Rubidium has an electron affinity of 0.49 eV. The electron affinity of praseodymium is 0.11 eV. The electron affinity of dysprosium is 0.015 eV. Argon has no positive electron affinity: its atomic anion is unbound. Tables give the electron affinity of indium as 0.38 eV. The element silver has an electron affinity of 1.30 eV. The electron affinity of the bismuth atom is 0.94 eV. The measured electron affinity of vanadium is 0.53 eV. Lead has an electron affinity of 0.36 eV. What is the electron affinity of calcium? It is 0.025 eV.